Simulation summary

Nb2CSi (Imm2, #44) / DFT (PBEsol) / V/N 12.9 Å³ per atom
PbTi3O7 (P21/m, #11), Pb_i / r²SCAN with HSE06 band edges (remark: further charges may be stable) / (2+/4+) defect level above the top of the valence band 0.85 eV / (2+/4+) defect level below the bottom of the conduction band 2.46 eV
CoSb3 skutterudite / AM05 / longitudinal wave velocity vl 4.82 km s⁻¹ / transverse acoustic velocity 2.86 km s⁻¹ / Debye temperature 332 K; vs measured: longitudinal speed of sound 4623 m/s, or 4.623 km/s, transverse speed of sound 2788 m/s, Debye temperature 307 K (from the speed of sound)
BiSAt (P21/m), +4.5% uniaxial strain along [100], other dimensions held / r²SCAN+D3(BJ) / lowest zone-center optical phonon frequency (negative if imaginary) 36.29 cm^-1
TcAg2Zn (P4/nmm) / DFT (r2SCAN) (remark: the magnetic order is undecided) / maximum local magnetic moment 1.31 Bohr magnetons / spontaneous magnetization 0.00 T / magnitude of the spin polarisation of the Fermi-level density of states 0.00 % / min(E_non-FM) − EFM -4 meV per magnetic atom
alpha-VO(TeO3) / r²SCAN+U / occupation n_3d per V atom 3.0 / centroid of the occupied V 3d PDOS (E_VBM = 0) -3.62 eV / occupation n_5s per Te atom 1.4 / centroid of the occupied Te 5s PDOS (E_VBM = 0) -9.01 eV / occupation n_5p per Te atom 1.8 / centroid of the occupied Te 5p PDOS (E_VBM = 0) -5.53 eV
Gd3ScO6 (10-11) (R-3, #148), terminated by a half-occupied layer of Gd over O, from the bulk band edges / hybrid DFT (HSE06) / surface ionization potential 5.93 eV
ZrRhSb (F-43m), As on Sb's site, in the growth that favours it most / r²SCAN with HSE06 band edges / formation energy (charge 0, Fermi level at VBM) 0.22 eV
HfTiCu2Ge4 (P4mm) / DFT (r2SCAN) / density of states at the Fermi energy 0.44 per eV per atom
Zr4NiRu (I422) / DFT (r2SCAN) / avg. Bader vol. (Zr) 18.0 Å^3 / avg. Bader vol. (Ni) 19.6 Å^3 / avg. Bader vol. (Ru) 24.4 Å^3
Cu2MgIn2S5 (Cm) / hybrid DFT (HSE06) / calculated minimum direct band gap 1.30 eV / calculated density 4.12 g cm⁻³ / formation energy with respect to competing phases 19 meV atom⁻¹
Zn2Ga2Sn2BiSb5 (C2, #5) / DFT (r2SCAN) / calculated density 5.870 g cm⁻³ / mean NN distance 2.691 Å / length of lattice vector a 6.317 Å / unit-cell parameter b 18.79 Å / unit-cell parameter c 6.318 Å / conventional-cell β 90.36 °